Within DFT-r2SCAN, OsTeS (P213) is found to have a cell volume per atom of 18.5 Å³ per atom.

RhGeS (P21/c) was studied in DFT-r2SCAN, where its cell volume per atom equals 16.5 Å³ per atom.

Within DFT-PBE, YCo4Ga (Cmmm) is found to have a cell volume per atom of 14.4 Å³ per atom.

Within DFT-PBE, Ba4Pt5Si3 (R3) is found to have a cell volume per atom of 25.9 Å³ per atom.

HfTiO4 (P-4m2) was studied in DFT-PBE, where its cell volume per atom equals 10.7 Å³ per atom.

Experiment gives RbO3Cl (R3m) a volume of 17.51 Å³/atom (diffraction). Within DFT-r2SCAN, RbO3Cl (R3m) is found to have a cell volume per atom of 17.1 Å³ per atom.

GdIrBi (Pnma) was studied in DFT-r2SCAN, where its cell volume per atom equals 22.9 Å³ per atom.

Within DFT-PBEsol, LiTaF6 (Fm-3m) is found to have a cell volume per atom of 15.2 Å³ per atom.

As measured, NiSb (P63/mmc) has a volume of 17.28 Å³/atom (diffraction). Within DFT (LDA), breithauptite (NiSb) (P63/mmc) is found to have a cell volume per atom of 16.6 Å³ per atom.

Within DFT-r2SCAN, Nb4NiP (P4/mcc) is found to have a cell volume per atom of 15.6 Å³ per atom.

TiCuAl2 (P-6m2) was studied in DFT-PBEsol, where its cell volume per atom equals 14.7 Å³ per atom.

CsAcCl4 (P4/mmm) was studied in DFT-PBE, where its cell volume per atom equals 35.2 Å³ per atom.

Cu5AlS4 (P-42m) was studied in DFT-r2SCAN, where its cell volume per atom equals 15.8 Å³ per atom.

CaGa4As4 (P-3m1) was studied in DFT-PBE, where its cell volume per atom equals 23.8 Å³ per atom.

Li5NS (P4/mmm) was studied in r2SCAN+rVV10, where its cell volume per atom equals 10.7 Å³ per atom.

In experiments on YPd2Sn (Fm-3m), the volume is 18.81 Å³/atom (diffraction). Heusler YPd2Sn was studied in LAK, where its cell volume per atom equals 20.4 Å³ per atom.